Formula  Space group  Case  Functional  Average volume per atom [A^3/atom]  measured
rhombohedral NbTiC2  R3m, rhombohedral  -  DFT (LDA)  10.5  -
monoclinic InCu2SeS2  Cc, monoclinic  -  DFT-r2SCAN  20.8  -
rhombohedral SnPb3Te4  R-3m, rhombohedral  -  r2SCAN+rVV10  33.6  -
cubic ZnAgScY  F-43m, cubic  -  DFT-PBEsol  20.7  -
trigonal Al4Ga3InN8  P3m1, trigonal  -  DFT-PBEsol  11.4  -
trigonal MgO  P3m1, trigonal  -  BEEF-vdW  12.3  MgO (Fm-3m): volume 9.34 Å³/atom (diffraction)
K7O2ICl2  I4/mmm  -  r2SCAN+rVV10  28.9  -
monoclinic Pd6LaSi3  P21/m, monoclinic  -  DFT-r2SCAN  16.3  -
orthorhombic Ti2HfN2  Immm, orthorhombic  -  DFT-HSE06  12.2  -
triclinic CuSnS2O8  P-1, triclinic  -  DFT-r2SCAN  11.9  -
rhombohedral CdSe  R3m, rhombohedral  uniaxial [1-100] strain of -1%  DFT-HSE06  28.9  unstrained CdSe (P63mc): volume 28.05 Å³/atom (diffraction)
triclinic Te4SO4  P-1, triclinic  treated as non-magnetic  r2SCAN+rVV10  21.5  -
trigonal NiCu2K3Br9  P-3m1, trigonal  -  r2SCAN+U+rVV10  26.3  -
trigonal W2Ta  P-3m1, trigonal  -  DFT-r2SCAN  16.5  -
triclinic Ti4Fe6O15  P-1, triclinic  -  r2SCAN+U  10.5  -
monoclinic OsTl2CsCl8  P2/m, monoclinic  -  r2SCAN+rVV10  29.8  -
tetragonal Al3Co4Sc  P4/mmm, tetragonal  -  DFT-r2SCAN  12.3  -
tetragonal NiPdZr4  I422, tetragonal  -  DFT-HSE06  19.2  -
Ho2Te5O13  P-1  -  r2SCAN+rVV10  14.9  volume 15.31 Å³/atom (diffraction)
monoclinic Be2F3I  Cm, monoclinic  -  HSE06+D3  20.2  -
orthorhombic AlIr5Ta4  Pmmm, orthorhombic  -  DFT-r2SCAN  15.5  -
cubic AlRuCrTi  F-43m, cubic  -  DFT-r2SCAN  14.2  -
cubic MoNi  Pm-3m, cubic  -  revTPSS  13.0  -
tetragonal CoBiYO6  P4/nmm, tetragonal  -  r2SCAN+U+rVV10  11.4  -